Calculated properties

We ran r2SCAN+U on ZnIn2VO6 (space group P1) (at 600 K) and found that its median free path (heat carriers) is 22 nm, its median speed (heat carriers) is 3.0 km/s and its median lifetime (heat carriers) is 6.3 ps.
When Li3Mg (space group Fm-3m) is calculated with WC, the elastic constant C44 is 18.11 GPa and the Poisson's ratio (Hill average) is 0.334.
We ran HSE06 on TaCu3Po3Se (space group R3m) and found that its calculated band gap is 1.4 eV.
When Gd3GaO (space group Pm-3m) is calculated with HSE06, the calculated band gap is 0.0 eV.
When holes in BaZn2P2 (space group I4/mmm) is calculated with HSE06+SOC, the Seebeck coefficient at 600 K (doping 1e+18 per cm³) is 474 μV/K, the Seebeck coefficient at 600 K (doping 1e+19 per cm³) is 317 μV/K, the Seebeck coefficient at 600 K (doping 1e+20 per cm³) is 160 μV/K and the Seebeck coefficient at 600 K (doping 1e+21 per cm³) is 99 μV/K.
We ran r2SCAN with HSE06 band edges on the B(Si) defect in K6Si2O7 (space group P2_1/c) and found that its emission width at 300 K (electron capture at charge 0) is 0.81 eV.
We ran r2SCAN+rVV10 with HSE06 band edges on the V(Ag) defect in wurtz-kesterite Ag2CdSnS4 (site 2a at 0.26 0.33 0.75, in the growth that favours it most) and found that its formation energy with Fermi level at valence band top (charge +1) is 1.56 eV, its formation energy with Fermi level at valence band top (charge 0) is 1.36 eV and its formation energy with Fermi level at valence band top (charge -1) is 1.46 eV.
We ran r2SCAN on La3MoC3 (space group Cmcm) and found that its unscreened plasma energy of free electrons is 2.24 eV, its least unscreened plasma energy over polarisations is 1.28 eV, its lowest plasmon is 11.82 eV, its sunlight absorbed by an opaque piece is 57 %, its daylight through a 10 nm film is 31 % and its width of hyperbolic range is 0.28 eV.
We ran HSE06 on In4Sn (space group C2/m) and found that its calculated band gap is 0.0 eV.
When Cu3NiSe4 (space group P-43m) is calculated with r2SCAN+SOC, the orbital moments (spins along a, Ni) is 0.073 μB and the orbital moments (spins along b, Ni) is 0.075 μB.
We ran PBEsol on In8P5Sb3 (space group Pm) and found that its formation energy is -0.1 eV/atom.
We ran r2SCAN on CaNiAl3 (space group P21/m) and found that its formation energy is -0.5 eV/atom.
When RbNa2MnH6 (space group P2_1/c) is calculated with r2SCAN, the nearest neighbours (Mn–H) is 1.65 Å, the nearest neighbours (Na–H) is 2.18 Å and the nearest neighbours (Rb–H) is 2.86 Å.
When orthorhombic YBO3(100)/hexagonal WSe2(0001) is calculated with r2SCAN+rVV10, the work of separation is 0.444 J/m², the shortest distance across is 2.93 Å and the interface dipole is 0.146 eV.
We ran PBEsol on LiScC (space group F-43m) (-2% uniaxial strain along [111]) (remark: doubtful) and found that its mean electronic relative permittivity is 11.56 and its long-wavelength refractive index (mean over directions) is 3.400.
We ran r2SCAN on Wadsley–Roth Nb9VO25 and found that its energy above hull is 0.0 meV/atom, its cohesive energy is 6.68 eV/atom and its density is 4.49 g/cm³.
We ran r2SCAN on LiEuH3 (space group Pm-3m) and found that its bulk modulus is 49 GPa.
When BaCaMnTe3 (space group Cmcm) is calculated with r2SCAN (remark: not the ground state), the lattice constant a is 4.594 Å, the lattice constant b is 15.19 Å and the lattice constant c is 11.81 Å.
When CuSe4S2Br2 (space group P-1) is calculated with HSE06, the calculated least direct gap is 1.41 eV.
We ran r2SCAN on Ba2Mg6ZnIn (space group R-3m) and found that its electrons per atom (filled shells, In 5p) is 4.0 and its band centre from the Fermi level (filled shells, In 5p) is -1.85 eV.
We ran r2SCAN on Ca3Mg3Zn (space group P2_1/m) and found that its mean Bader basin volume (Ca) is 18.6 Å³, its mean Bader basin volume (Mg) is 31.2 Å³ and its mean Bader basin volume (Zn) is 52.6 Å³.
When Cu2BeO4 (space group I4_1/amd) (temperature: 300) is calculated with r2SCAN+U, the lattice thermal conductivity in its best direction at 300 K by the Boltzmann equation in r2SCAN+U is 52.87 W/(m K), the mean lattice thermal conductivity with one isotope of each element at 300 K by the Boltzmann equation in r2SCAN+U is 39.73 W/(m K), the share of the heat-carrying phonons' scattering that is by four-phonon collisions at 300 K by the Boltzmann equation in r2SCAN+U is 5.0 %, the free path beyond which half of the heat is carried at 300 K by the Boltzmann equation in r2SCAN+U is 78.1 nm, the lattice thermal conductivity along a at 300 K by the Boltzmann equation in r2SCAN+U is 52.87 W/(m K) and the lattice thermal conductivity along b at 300 K by the Boltzmann equation in r2SCAN+U is 52.87 W/(m K).
We ran r2SCAN+SOC on AlGeSe (space group R-3m) (remark: The undoped crystal's own electrons and holes change the coefficient by 10 μV/K or more up to 10¹⁸ per cm³ at 900 K, and the second set's often at heavier doping and lower temperature too. Those values hang on the gap, and on giving electrons and holes the same relaxation time. r2SCAN usually makes a gap too narrow. HSE06 gives these bands a gap of 1.27 eV) and found that its undoped conductivity over relaxation time (600 K) is 0.00047 ×10¹⁸ per Ω m s and its undoped conductivity over relaxation time (900 K) is 0.021 ×10¹⁸ per Ω m s.
Measurements on MoP (P-6m2) find a volume of 14.35 Å³/atom (diffraction). When MoP (space group Cmcm) is calculated with TM, the volume is 14 Å³/atom.
We ran r2SCAN on Zr2SnC MAX phase and found that its states at the Fermi level per eV per atom of its element (Zr 4d) is 0.58, its states at the Fermi level per eV per atom of its element (Sn 5s) is 0.021, its states at the Fermi level per eV per atom of its element (Sn 5p) is 0.23 and its states at the Fermi level per eV per atom of its element (C 2p) is 0.061.
We ran r2SCAN+rVV10 on K2Sr2USe6 (space group C2/m) and found that its field gradient Vzz (K) is -0.93 ×10²¹ V/m², its field gradient's asymmetry (K) is 0.42, its quadrupole coupling size (K) is 1.36 MHz, its highest NQR line (K) is 0.701 MHz, its field gradient Vzz (Sr) is 2.46 ×10²¹ V/m² and its field gradient's asymmetry (Sr) is 0.01.
When Al2CS (space group I-42d) (at 600 K) is calculated with r2SCAN, the lattice thermal conductivity (a) is 27 W/(m K), the lattice thermal conductivity (b) is 27 W/(m K) and the lattice thermal conductivity (c) is 30 W/(m K).
When SrCu2O3 (space group Cmmm) is calculated with r2SCAN, the energy above hull is 8 meV/atom, the cohesive energy is 4.56 eV/atom and the density is 5.51 g/cm³.
When PrAsO3 (space group P2_1/m) is calculated with G0W0@r2SCAN (remark: 4f levels left out), the calculated band gap by G0W0 is 4.71 eV.
When Zn2GeF8 (space group C2/m) is calculated with r2SCAN, the electron density of states mass is 0.49 m_e, the effective density of conduction states at 300 K is 8.5e+18 per cm³, the distance to the next conduction band is 3.56 eV, the hole mass is 3.2 m_e, the hole density of states mass is 18 m_e and the effective density of valence states at 300 K is 1.9e+21 per cm³.
We ran r2SCAN on Ba5Cr5O14 (space group P-3m1) and found that its density is 5.71 g/cm³, its energy above competing phases is -11 meV/atom and its cohesive energy is 5.52 eV/atom.
In the lab, unstrained LaCuGa3 (I4mm) shows a volume of 19.17 Å³/atom (293 K, diffraction). We ran WC on LaCuGa3 (space group I4mm) (+1% uniaxial strain along [110]) and found that its volume is 19 Å³/atom.